formula	symmetry	functional	result	expt.
La3MnO	No. 221	r²SCAN	maximum local magnetic moment 4.70 μ_B; saturation magnetisation μ_0M_s 0.35 T; absolute spin polarisation at the Fermi level 2 %; FM stabilisation energy against the most favourable competing order 29 meV per magnetic atom	-
NaCuFe2S4	Cm	r²SCAN	maximum local magnetic moment 3.36 μ_B; saturation magnetisation μ_0M_s 0.00 T; FM stabilisation energy against the most favourable competing order -426.5 meV per magnetic atom	-
Ni6As	R-3	PBE	maximum local magnetic moment 0.18 μ_B; saturation magnetisation μ_0M_s 0.15 T; absolute spin polarisation at the Fermi level 46 %; FM stabilisation energy against the most favourable competing order 0.5 meV per magnetic atom	-
LiURuO6	No. 163	r²SCAN	maximum local magnetic moment 1.48 μ_B; saturation magnetisation μ_0M_s 0.00 T; FM stabilisation energy against the most favourable competing order -24 meV per magnetic atom	-
CeNiP	No. 194	r²SCAN	maximum local magnetic moment 0.88 μ_B; saturation magnetisation μ_0M_s 0.22 T; absolute spin polarisation at the Fermi level 65 %; FM stabilisation energy against the most favourable competing order 9 meV per magnetic atom	-
NiTl7OF	No. 164	r²SCAN	maximum local magnetic moment 1.66 μ_B; saturation magnetisation μ_0M_s 0.10 T; absolute spin polarisation at the Fermi level 3 %	-
GdCrO4	I41/amd	PBE	maximum local magnetic moment 6.79 μ_B; saturation magnetisation μ_0M_s 0.84 T; absolute spin polarisation at the Fermi level 100 %; FM stabilisation energy against the most favourable competing order -12 meV per magnetic atom	ordered moment = 6.8 μB (for Gd, 2 K, neutron powder diffraction), saturation moment per atom = 1.312 μB (powder, 4 K, SQUID magnetometry at 9 T)
Ba3Fe2O5F2	No. 139	r²SCAN	maximum local magnetic moment 3.56 μ_B; saturation magnetisation μ_0M_s 0.00 T; FM stabilisation energy against the most favourable competing order -362.9 meV per magnetic atom	-